Measurements on CaC2 (P-1) find a volume of 16.32 Å³/atom (diffraction). When calcium dicarbide (I4/mmm, #139) is calculated with r2SCAN, the volume is 15.9 A^3/atom.
When Fe₃Co₂Cs₃O₁₀ (C2, #5) is calculated with r2SCAN+U, the ρ is 3.97 g cm⁻³.
When MnCuLa₂O₆ (P2₁/c, #14) is calculated with r2SCAN, the net magnetization is 0.40 μB/atom.
We ran PBE on SnCuTh (I4₁md, #109) and found that its volume is 24.1 A^3/atom.
When AlCaSiH (P3m1, #156) (-1% biaxial strain in the (0001) plane) is calculated with PBEsol, the bulk modulus B0 is 60 GPa.
When sodium chlorate (R3m, #160) is calculated with r2SCAN, the net magnetization is 0.00 μB/atom.
We ran DD-RSH-CAM with spin-orbit coupling on tetragonal PbTiO3 (P4mm) and found that its theoretical band-gap energy is 3.96 eV.
When TlPbLaCl6 (P-6) is calculated with r2SCAN+rVV10, the ρ is 5.46 g cm⁻³, the signed distance to the hull of all other phases (positive above) is 0 meV per atom and the E_coh is 4.00 eV atom⁻¹.
We ran PBEsol on rhombohedral Al4C3 (R-3m) (at 2 GPa) and found that its lowest optical phonon frequency at Γ (imaginary shown as negative) is 167.5 cm⁻¹, its lattice thermal conductivity (κxx + κyy + κzz)/3 at 300 K is 27.80 W/m-K, its basal-plane (⊥ c) lattice thermal conductivity at T = 300 K is 28.85 W/m-K, its c-axis phonon thermal conductivity κph at T = 300 K is 25.72 W/m-K and its mean κ_lat of the monoisotopic crystal at T = 300 K is 27.85 W/m-K.
We ran SevenNet-l3i5 (machine-learned potential) on ZrHfCAs (P3m1, #156) (remark: doubtful: it relaxed to a cell whose proportions differ from the given one's by over 8%) and found that its bulk modulus B0 is 170 GPa.
When ZnBaPF (P4/nmm, #129) is calculated with r2SCAN (remark: without LO-TO splitting), the ω_max(Γ) is 320 cm⁻¹.
We ran r2SCAN+rVV10 on Na2ZnTe2 (Ibam) and found that its theoretical Kane parameter Ep for the transition across the lowest direct bandgap is 0.00 eV.
We ran PET-OMat-S (machine-learned potential) on ordered Ga₀.₅Al₀.₅P₀.₅Sb₀.₅ (Pmm2, #25) and found that its Debye temperature derived from elastic moduli is 332.8 K.
We ran PBE on rock-salt strontium monosulfide (Fm-3m, #225) and found that its electron effective mass m* is 0.41 mₑ.
We ran PBE on wurtz-stannite GaCd₂AgS₄ and found that its ΔHf is -0.59 eV atom⁻¹.
Experimentally, LaAs (Fm-3m) has a cohesive energy of 1039 kJ/mol (heats of formation). We ran r2SCAN+rVV10 on rock-salt lanthanum monoarsenide (Fm-3m, #225) and found that its ρ is 6.03 g cm⁻³, its signed distance to the hull of all other phases (positive above) is -270 meV per atom, its E_coh is 5.47 eV atom⁻¹ and its density of states at the Fermi level is 0.02 per eV per atom.